Na7LiS4 (P-43m) was studied in DFT (r2SCAN) (remark: doubtful: it includes the strain energy of another functional's geometry), where its E_form equals -1.29 eV per atom.
NaLi₂F₃ (#189) was studied in r²SCAN+rVV10, where its E_form equals -2.96 eV per atom.
U4BC3 (C2/m) was studied in DFT (r2SCAN), where its E_form equals -0.36 eV per atom.
NaZn₄AsTe₃ (#186) was studied in DFT (r2SCAN), where its mean atomic volume equals 25.6 Å³/atom.
silver(II) sulphate (AgSO₄) (#15) was studied in hybrid DFT (HSE06), where its total magnetic moment per atom equals 0.00 Bohr magnetons per atom.
Within r²SCAN+rVV10, SiSeS (#24) is found to have a mean atomic volume of 23.7 Å³/atom.
CaZn₂P₂ (#164) (-3% uniaxial strain along [0001], other dimensions held) was studied in DFT (PBEsol), where its ⟨d_NN⟩ equals 2.494 Å, its shortest bond length from P to its first coordination sphere equals 2.403 Å and its distance from phosphorus to the furthest atom in its first coordination sphere equals 2.463 Å.
Within r²SCAN+rVV10, NaCuHfS₃ (#63) is found to have a mean atomic volume of 18.9 Å³/atom.
ordered Mg₀.₂₅Cd₀.₇₅Te (#160) was studied in hybrid DFT (HSE06), where its calculated smallest valence-to-conduction band separation at the same k-point equals 1.86 eV.
LaAl₂BiO₆ (#155) was studied in MACE-MPA-0 (machine-learned potential), where its E_form equals -2.83 eV per atom.
Within GW (G₀W₀@PBE), wurtzite GaN (P63mc) (at 4 GPa) is found to have a calculated min. direct gap of 3.301 eV. In experiments on GaN (wurtzite, P63mc) at ambient pressure, the band gap is 3.4 eV (optical).
Within DFT (r2SCAN), sodium magnesium orthophosphate (NaMgPO₄) (#82) is found to have a static ε_r of 4.9.
ferroelectric sodium nitrite (-1% biaxial strain in the (010) plane) was studied in DFT-LDA, where its calculated min. direct gap equals 2.351 eV. Experimentally, unstrained NaNO2 (Imm2) has an optical gap of 3.14 eV (single crystal, 298 K, approximate, optical absorption edge).
Within r²SCAN+rVV10, TlAsO₂ (#9) is found to have a D_calc of 6.95 g/cm^3 and a crystal binding energy relative to isolated atoms of 3.90 eV per atom.
SrRu₂Ge₂ (#139) was studied in DFT (PBE), where its D_calc equals 7.36 g/cm^3, its energy relative to competing phases equals -123 meV per atom, its crystal binding energy relative to isolated atoms equals 4.99 eV per atom and its total DOS at the Fermi energy equals 0.40 per eV per atom.
Within DFT (r2SCAN), double perovskite Sr₂MgUO₆ is found to have a calculated E_g of 2.38 eV.
Hg₃FeF₆ (#155) was studied in r²SCAN+U, where its maximum local magnetic moment equals 4.00 μ_B, its μ_0M equals 0.00 T and its energetic preference for ferromagnetism over the lowest-lying alternative ordering equals -3 meV per magnetic atom.
wurtzite gallium monophosphide (#186) was studied in WC, where its calculated min. direct gap equals 1.282 eV. When GaP (P63mc) is measured, the band gap is 2.19 eV (nanostructure, film, 10 K, photoluminescence excitation).
Within DFT (r2SCAN), Co₂Ni₃Ga₄ (#162) is found to have a mean atomic volume of 11.8 Å³/atom.
Within DFT (r2SCAN), RbIrPbH₆ (#216) is found to have an E_form of -0.17 eV per atom.
Within hybrid DFT (HSE06), CsPrCdSe₃ (#63) (remark: 4f levels left out) is found to have a calculated smallest valence-to-conduction band separation at the same k-point of 2.95 eV.
BaBiH (#139) was studied in r²SCAN+rVV10, where its D_calc equals 6.26 g/cm^3, its energy relative to competing phases equals 91 meV per atom, its crystal binding energy relative to isolated atoms equals 3.03 eV per atom and its total DOS at the Fermi energy equals 0.24 per eV per atom.
Sr₄Hf₃O₁₀ (#139) was studied in DD-r²SCANH with spin-orbit coupling, where its calculated E_g equals 6.46 eV.
Within DFT (PBE), manganese(II) chromite (MnCr₂O₄) (#227) is found to have a D_calc of 4.92 g/cm^3, an energy relative to competing phases of -21 meV per atom and a crystal binding energy relative to isolated atoms of 5.36 eV per atom. Measurements on it find a density of 4.97 g/cm³ (cubic, 293 K).
Zr2BP (R-3m) was studied in DFT (r2SCAN), where its D_calc equals 5.62 g/cm^3, its energy relative to competing phases equals 135 meV per atom, its crystal binding energy relative to isolated atoms equals 6.37 eV per atom and its total DOS at the Fermi energy equals 0.17 per eV per atom.
TiMo₂ (#164) was studied in DFT-LDA (remark: without LO-TO splitting), where its top zone-centre optical mode equals 259 cm-1.
A neutral Si antisite on the Ge site (Si_{Ge}) in Mg₂GeSiN₄ (#7) (32-atom cell, from the pure elements) was studied in DFT (PBE) (remark: doubtful: it includes the strain energy of another functional's geometry), where its formation energy equals -2.40 eV.
Cs₂HgO₂ (#139) was studied in DFT (r2SCAN), where its D_calc equals 5.83 g/cm^3, its energy relative to competing phases equals -238 meV per atom and its crystal binding energy relative to isolated atoms equals 2.66 eV per atom.
Within DFT (r2SCAN), LiAlSi2O6 (C2/c) is found to have a strongest IR line intensity at 770–1250 cm⁻¹ normalized to the sum over the entire spectrum of 16 %, an integrated molar absorption coefficient of the strongest IR line from 770 to 1250 cm⁻¹ of 1237 km/mol per formula unit and a volume-normalised total infrared band strength in the range 770–1250 cm⁻¹ of 40.37 km/mol per Å³.
Within r²SCAN+rVV10, AgAuO₃ (#9) is found to have an E_form of -0.15 eV per atom.
Within DFT (r2SCAN), cubic CaCoO₃ is found to have a total magnetic moment per atom of 0.55 Bohr magnetons per atom.
TiNb₄GaSn₂ (#140) was studied in DFT (r2SCAN), where its D_calc equals 8.31 g/cm^3, its energy relative to competing phases equals -5 meV per atom, its crystal binding energy relative to isolated atoms equals 5.32 eV per atom and its total DOS at the Fermi energy equals 0.68 per eV per atom.